When Hf2NbFe5B2 (space group P4/mbm) is calculated with DFT-r2SCAN, the DOS at the Fermi level (SOC included) is 0.19 per eV per atom and the atomisation energy per atom including spin-orbit effects is 5.64 eV per atom.

In the lab, Sc3InN (Pm-3m) at ambient pressure shows a volume of 17.60 Å³/atom (diffraction). When antiperovskite Sc3InN (space group Pm-3m) (at 1.5 GPa) is calculated with DFT (LDA), the volume is 17 Å3/atom.

When the (101) surface plane of RuZnO4 (space group P2/c) is calculated with DFT-r2SCAN, the work function Φ is 6.4 eV.

When the (010) surface plane of Ni2V4P3 (space group Amm2) (5.2 Å slab) is calculated with MS0 (remark: doubtful), the work function Φ is 3.9 eV.

When L12 Pt3Zn is calculated with MACE-MPA-0 (machine-learned potential), the minimum optical phonon frequency ω_min at the Γ point (imaginary modes negative) is 91.45 1/cm.

When Ba incorporated on the Cs sublattice in DyTb2Cs3S6 (space group C2/m) (4g site at (0, 0.33, 0), under growth conditions most favorable to the defect) is calculated with r²SCAN+rVV10 with HSE06 band edges, the formation energy ΔE_f with the Fermi level at the center of the bandgap is -0.46 eV.

We ran DFT-r2SCAN on Sr2ScTeO6 (space group R-3) and found that its D_calc is 5.44 g/cm^3.

When the (100) surface plane of orthorhombic tungsten diphosphide (outermost layer half a layer of WP2, subsurface WP2) is calculated with DFT-r2SCAN, the surface relaxation Δz of the outer W atoms (relative to the slab center, outward positive) is -0.22 Å.

When BiSnTi4N2 (space group P-6m2) is calculated with DFT-r2SCAN, the average Bader volume of Ti is 10.2 Å3, the average Bader volume of Sn is 26.9 Å3, the average Bader volume of Bi is 27.3 Å3 and the average Bader volume of N is 12.5 Å3.

When La2Zn5Al (space group Cmcm) is calculated with DFT-r2SCAN, the absorptive part of the interband relative permittivity at 3 eV is 11 and the absorptive part of the interband relative permittivity at 5 eV is 8.3.

When SnAg3 (space group I4/mmm) is calculated with PBEsol + SOC, the T_c using a Morel–Anderson pseudopotential μ* of 0.10 is 0.24 K and the T_c using a Morel–Anderson pseudopotential μ* of 0.16 is 0.00 K.

When MoMn2Ba3O9 (space group P-3m1) is calculated with r²SCAN+U, the plasma frequency is 0.87 eV, the √⟨v_F²⟩ is 3.46 ×10⁵ m/s, the electrical resistivity times electron MFP is 243 ×10⁻¹⁶ Ω m², the minimum plasma energy ħω_p is 0.61 eV, the maximum plasma frequency is 0.98 eV and the figure of merit ρλ along the optimal transport axis is 197 ×10⁻¹⁶ Ω m².